Simulation summary

At the r2SCAN level, orthorhombic intermetallic Ba3Pt3Zn8 (Immm, no. 71) shows an energy above hull of 67 meV/atom, a cohesive energy of 2.97 eV/atom, a states at Fermi level of 0.51 per eV per atom, an unenhanced Sommerfeld coefficient of 16.7 mJ/(mol K²), a density of 7.96 g/cm³ and a formation energy with spin-orbit coupling of -0.455 eV/atom.
At the r2SCAN level, tetragonal lanthanum magnesium iridium silicide (La2MgIr4Si3) (P-4m2, no. 115) shows an energy above hull of 35 meV/atom, a cohesive energy of 6.20 eV/atom, a states at Fermi level of 0.65 per eV per atom, an unenhanced Sommerfeld coefficient of 15.4 mJ/(mol K²), a density of 10.63 g/cm³ and a formation energy with spin-orbit coupling of -0.981 eV/atom.
According to r2SCAN, tetragonal intermetallic HfNb2Re3 (P4/mmm, no. 123) has an energy above hull of 0.0 meV/atom, a cohesive energy of 7.36 eV/atom, a states at Fermi level of 0.62 per eV per atom, an unenhanced Sommerfeld coefficient of 8.70 mJ/(mol K²), a density of 15.38 g/cm³ and a formation energy with spin-orbit coupling of -0.362 eV/atom.
According to r2SCAN, monoclinic Sc6P2N (P21/c, no. 14) has an energy above hull of 29 meV/atom, a cohesive energy of 5.22 eV/atom, a states at Fermi level of 0.68 per eV per atom, an unenhanced Sommerfeld coefficient of 14.40 mJ/(mol K²) and a density of 3.51 g/cm³.
At the r2SCAN level, tetragonal scandium iron nickel carbide (ScFeNi2C) (P4/mmm, no. 123) shows an energy above hull of 138 meV/atom, a cohesive energy of 5.33 eV/atom, a states at Fermi level of 0.51 per eV per atom, an unenhanced Sommerfeld coefficient of 5.95 mJ/(mol K²) and a density of 6.67 g/cm³.
According to r2SCAN, YSc3Ag4 (P4/mmm) has an energy above hull of 6 meV/atom, a cohesive energy of 3.73 eV/atom, a states at Fermi level of 0.68 per eV per atom, an unenhanced Sommerfeld coefficient of 12.72 mJ/(mol K²) and a density of 6.52 g/cm³.
At the r2SCAN level, hexagonal intermetallic ZrZn3 (P63/mmc, no. 194) shows an energy above hull of 0.0 meV/atom, a cohesive energy of 2.85 eV/atom, a states at Fermi level of 0.42 per eV per atom, an unenhanced Sommerfeld coefficient of 3.92 mJ/(mol K²) and a density of 7.45 g/cm³.
At the r2SCAN level, tetragonal calcium nickel platinum silicide (Ca2NiPt3Si4) (P-4m2, no. 115) shows an energy above hull of 0.0 meV/atom, a cohesive energy of 5.38 eV/atom, a states at Fermi level of 0.43 per eV per atom, an unenhanced Sommerfeld coefficient of 10.2 mJ/(mol K²), a density of 8.23 g/cm³ and a formation energy with spin-orbit coupling of -0.919 eV/atom.
According to r2SCAN, hexagonal barium iridium oxide (Ba2IrO6) (P63mc, no. 186) has an energy above hull of 73 meV/atom, a cohesive energy of 4.90 eV/atom, a states at Fermi level of 0.38 per eV per atom, an unenhanced Sommerfeld coefficient of 7.92 mJ/(mol K²), a density of 7.08 g/cm³ and a formation energy with spin-orbit coupling of -1.776 eV/atom.
At the r2SCAN level, tetragonal magnesium molybdenum rhodium boride (Mg2MoRh5B2) (P4/mbm, no. 127) shows an energy above hull of 51 meV/atom, a cohesive energy of 5.33 eV/atom, a states at Fermi level of 0.34 per eV per atom, an unenhanced Sommerfeld coefficient of 8.0 mJ/(mol K²) and a density of 8.61 g/cm³.
At the r2SCAN+rVV10 level, monoclinic CuP2Se6 (C2/c, no. 15) shows an energy above hull of 62 meV/atom, a cohesive energy of 3.08 eV/atom, a states at Fermi level of 0.42 per eV per atom, an unenhanced Sommerfeld coefficient of 9.00 mJ/(mol K²) and a density of 4.60 g/cm³.
At the r2SCAN level, tetragonal calcium silicide (CaSi3) (I4/mmm, no. 139) shows an energy above hull of 163 meV/atom, a cohesive energy of 4.18 eV/atom, a states at Fermi level of 0.28 per eV per atom, an unenhanced Sommerfeld coefficient of 2.64 mJ/(mol K²) and a density of 2.78 g/cm³.
At the r2SCAN level, tetragonal intermetallic La5Y4Mg (P4/mmm, no. 123) shows an energy above hull of 27 meV/atom, a cohesive energy of 3.79 eV/atom, a states at Fermi level of 0.93 per eV per atom, an unenhanced Sommerfeld coefficient of 21.9 mJ/(mol K²) and a density of 5.08 g/cm³.
At the r2SCAN+rVV10 level, hexagonal Ba2Au2AsP (P-6m2, no. 187) shows an energy above hull of 6 meV/atom, a cohesive energy of 4.17 eV/atom, a states at Fermi level of 0.06 per eV per atom, an unenhanced Sommerfeld coefficient of 0.84 mJ/(mol K²), a density of 8.17 g/cm³ and a formation energy with spin-orbit coupling of -1.057 eV/atom.
At the r2SCAN level, rhombohedral intermetallic Ba6NiRh (R-3, no. 148) shows an energy above hull of 69 meV/atom, a cohesive energy of 2.86 eV/atom, a states at Fermi level of 0.54 per eV per atom, an unenhanced Sommerfeld coefficient of 10.16 mJ/(mol K²) and a density of 4.31 g/cm³.
At the r2SCAN level, rhombohedral intermetallic Hf2FeCo3 (R-3m, no. 166) shows an energy above hull of 71 meV/atom, a cohesive energy of 5.54 eV/atom, a states at Fermi level of 0.61 per eV per atom, an unenhanced Sommerfeld coefficient of 8.70 mJ/(mol K²), a density of 11.75 g/cm³ and a formation energy with spin-orbit coupling of -0.282 eV/atom.
At the r2SCAN level, tetragonal nickel gallium germanide (Ni7GaGe2) (I4/mmm, no. 139) shows an energy above hull of 90 meV/atom, a cohesive energy of 4.51 eV/atom, a states at Fermi level of 0.41 per eV per atom, an unenhanced Sommerfeld coefficient of 9.6 mJ/(mol K²) and a density of 8.45 g/cm³.
According to r2SCAN, tetragonal europium cobalt silicide (EuCo2Si2) (I4/mmm, no. 139) has an energy above hull of 0.0 meV/atom, a cohesive energy of 4.77 eV/atom, a states at Fermi level of 0.68 per eV per atom, an unenhanced Sommerfeld coefficient of 8.00 mJ/(mol K²) and a density of 7.09 g/cm³. When EuCo2Si2 (I4/mmm) is measured, the Sommerfeld coefficient is 9.6 mJ/(mol K²) (on a single crystal).
At the r2SCAN level, In2AsSe (P4/mmm) shows an energy above hull of 122 meV/atom, a cohesive energy of 2.96 eV/atom, a states at Fermi level of 0.22 per eV per atom, an unenhanced Sommerfeld coefficient of 2.04 mJ/(mol K²) and a density of 6.71 g/cm³.
At the r2SCAN level, monoclinic intermetallic Ba2Ca3Ag4 (P21/c, no. 14) shows an energy above hull of 0.0 meV/atom, a cohesive energy of 2.69 eV/atom, a states at Fermi level of 0.57 per eV per atom, an unenhanced Sommerfeld coefficient of 11.97 mJ/(mol K²) and a density of 4.79 g/cm³.
According to r2SCAN, tetragonal intermetallic SrLa2Zn (P4mm, no. 99) has an energy above hull of 82 meV/atom, a cohesive energy of 2.88 eV/atom, a states at Fermi level of 0.94 per eV per atom, an unenhanced Sommerfeld coefficient of 8.92 mJ/(mol K²) and a density of 5.08 g/cm³.
At the r2SCAN level, orthorhombic intermetallic Nb8Pd (Fmmm, no. 69) shows an energy above hull of 48 meV/atom, a cohesive energy of 6.22 eV/atom, a states at Fermi level of 0.92 per eV per atom, an unenhanced Sommerfeld coefficient of 19.53 mJ/(mol K²) and a density of 8.90 g/cm³.
According to r2SCAN, MgRhCuAg (F-43m) has an energy above hull of 92 meV/atom, a cohesive energy of 3.62 eV/atom, a states at Fermi level of 0.23 per eV per atom, an unenhanced Sommerfeld coefficient of 2.12 mJ/(mol K²) and a density of 8.54 g/cm³.
According to r2SCAN, cubic intermetallic TiMoMn4 (F-43m, no. 216) has an energy above hull of 99 meV/atom, a cohesive energy of 3.84 eV/atom, a states at Fermi level of 0.77 per eV per atom, an unenhanced Sommerfeld coefficient of 10.86 mJ/(mol K²) and a density of 7.21 g/cm³.
According to r2SCAN, monoclinic Y6GaAs2Se3 (C2/m, no. 12) has an energy above hull of 16 meV/atom, a cohesive energy of 5.20 eV/atom, a states at Fermi level of 0.26 per eV per atom, an unenhanced Sommerfeld coefficient of 7.4 mJ/(mol K²) and a density of 5.55 g/cm³.
At the r2SCAN+rVV10 level, RbNa2Te4 (C2/c) shows an energy above hull of 73 meV/atom, a cohesive energy of 2.60 eV/atom, a states at Fermi level of 0.34 per eV per atom, an unenhanced Sommerfeld coefficient of 5.53 mJ/(mol K²), a density of 4.49 g/cm³ and a formation energy with spin-orbit coupling of -0.730 eV/atom.
According to r2SCAN+rVV10, RbTcCl6 (R-3m) has an energy above hull of 53 meV/atom, a cohesive energy of 3.20 eV/atom, a states at Fermi level of 0.32 per eV per atom, an unenhanced Sommerfeld coefficient of 6.00 mJ/(mol K²) and a density of 3.15 g/cm³.
According to r2SCAN, cubic intermetallic MgZrPtZn (F-43m, no. 216) has an energy above hull of 7 meV/atom, a cohesive energy of 4.36 eV/atom, a states at Fermi level of 0.46 per eV per atom, an unenhanced Sommerfeld coefficient of 4.36 mJ/(mol K²), a density of 9.09 g/cm³ and a formation energy with spin-orbit coupling of -0.715 eV/atom.
At the r2SCAN+rVV10 level, trigonal La2NF2 (P-3m1, no. 164) shows an energy above hull of 80 meV/atom, a cohesive energy of 6.07 eV/atom, a states at Fermi level of 0.35 per eV per atom, an unenhanced Sommerfeld coefficient of 4.10 mJ/(mol K²) and a density of 6.48 g/cm³.
At the r2SCAN level, orthorhombic Sc3RhGaAl2Si2 (Amm2, no. 38) shows an energy above hull of 0.0 meV/atom, a cohesive energy of 4.98 eV/atom, a states at Fermi level of 0.30 per eV per atom, an unenhanced Sommerfeld coefficient of 6.39 mJ/(mol K²) and a density of 4.57 g/cm³.
According to r2SCAN, orthorhombic bismuth cadmium neptunium oxide (Bi2CdNpO8) (Cmmm, no. 65) has an energy above hull of 74 meV/atom, a cohesive energy of 4.46 eV/atom, a states at Fermi level of 0.14 per eV per atom, an unenhanced Sommerfeld coefficient of 3.8 mJ/(mol K²), a density of 8.36 g/cm³ and a formation energy with spin-orbit coupling of -1.669 eV/atom.
At the r2SCAN level, tetragonal intermetallic Fe3RuAl4 (P4/mmm, no. 123) shows an energy above hull of 101 meV/atom, a cohesive energy of 4.67 eV/atom, a states at Fermi level of 0.41 per eV per atom, an unenhanced Sommerfeld coefficient of 7.76 mJ/(mol K²) and a density of 6.15 g/cm³.